We ran r2SCAN meta-GGA on KBa3RuO6 (R-3c) and found that its Neel temperature is 28 K, its mean field temperature is 36 K, its Curie Weiss temperature is -36 K, its magnon bandwidth is 6.3 meV and its fastest magnon speed is 3.6 km/s. When Fe3Al9Si (P63/mmc) is calculated with r2SCAN meta-GGA, the Neel temperature is 298 K, the mean field temperature is 405 K and the magnon bandwidth is 240 meV. As measured, TlFeO3 (Pnma) has a Néel temperature of 560 K (by magnetic measurements). We ran r2SCAN meta-GGA on TlFeO3 (Pnma) and found that its Neel temperature is 531 K, its mean field temperature is 719 K, its Curie Weiss temperature is -723 K, its magnon bandwidth is 82 meV and its fastest magnon speed is 29 km/s. Experimentally, Sr2CoSbO6 (ordered double perovskite) has a Néel temperature of 40 K (approximate). When Sr2CoSbO6 (I4/mmm) is calculated with r2SCAN meta-GGA, the Neel temperature is 94 K, the mean field temperature is 165 K, the Curie Weiss temperature is -353 K, the magnon bandwidth is 38 meV, the fastest magnon speed is 22 km/s and the slowest magnon speed is 7.3 km/s.